Laboratory data

| composition | unit-cell volume, measured |
|---|---|
| CsCrH8N2O8 (I-42m, 40 atoms per cell, 173 K, diffraction) | 405 Å³, or 10.12 Å³ per atom |
| Ca3Al2O6 (Pm-3m, 33 atoms per cell, diffraction) | 443.1 Å³, or 13.43 Å³ per atom |
| La2O3 (D5_2 type, P-3m1, Z = 1) | 82.55 Å³, or 16.51 Å³ per atom |
| Cr2Ag2O7 (P-1, 22 atoms per cell, diffraction) | 302.4 Å³, or 13.74 Å³ per atom |
| Ni21B6Sb2 (Fm-3m, Z = 4, diffraction) | 1186 Å³, or 10.22 Å³ per atom |
| FeSb2O4 (schafarzikite, P42/mbc, Z = 4, natural mineral) | 436.3 Å³, or 15.58 Å³ per atom |
| NiSi2 (Fm-3m, Z = 4, bulk) | 158.1 Å³, or 13.17 Å³ per atom |
| K2TiSi6O15 (P21, Z = 2, 293 K, diffraction) | 651.7 Å³, or 13.58 Å³ per atom |
| H6C3O2 (P21/c, Z = 4, diffraction) | 402.5 Å³, or 9.15 Å³ per atom |
| RhTe2 (pyrite, Pa-3, Z = 4, low form) | 267.2 Å³, or 22.27 Å³ per atom |
| CdCr2O4 (H1_1 (spinel type), Fd-3m, 56 atoms per cell, diffraction) | 636.1 Å³, or 11.36 Å³ per atom |
| TiS2 (trigonal C6, P-3m1, Z = 1, 298 K) | 57.3 Å³, or 19.10 Å³ per atom |
| Sb (R-3m, hexagonal axes, 6 atoms per cell, 301 K, X-ray diffraction) | 181.2 Å³, or 30.20 Å³ per atom |
| CsVI3 (BaNiO3 type, P63/mmc, 10 atoms per cell, 293 K, neutron powder diffraction) | 387.2 Å³, or 38.72 Å³ per atom |
| Na2Fe2S2O (I4/mmm, Z = 2, powder diffraction) | 229.9 Å³, or 16.42 Å³ per atom |
| C2SNOF (Pca21, 48 atoms per cell, diffraction) | 807.7 Å³, or 16.83 Å³ per atom |
| Rb2SnCl6 (cubic, Fm-3m, Z = 4, 293 K, X-ray diffraction) | 1042 Å³, or 28.94 Å³ per atom |
| Cs2ZnGe3Te8 (P212121, 56 atoms per cell, 293 K, diffraction) | 2008 Å³, or 35.86 Å³ per atom |
| C3H5NS2 (P-1, Z = 2, 120 K, diffraction) | 249.6 Å³, or 11.34 Å³ per atom |
| MgCl2 (chloromagnesite, R-3m, hexagonal axes, Z = 3) | 202.3 Å³, or 22.47 Å³ per atom |
| TiSb (NiAs type, P63/mmc, 4 atoms per cell) | 90.46 Å³, or 22.62 Å³ per atom |
| Cu6Hg3As4S12 (R3, hexagonal axes, Z = 3, diffraction) | 1533 Å³, or 20.43 Å³ per atom |
| C6H5O (P21/c, Z = 4, 150 K, diffraction) | 491.9 Å³, or 10.25 Å³ per atom |
| RbGdTe4 (P4/nbm, 12 atoms per cell, diffraction) | 423.5 Å³, or 35.29 Å³ per atom |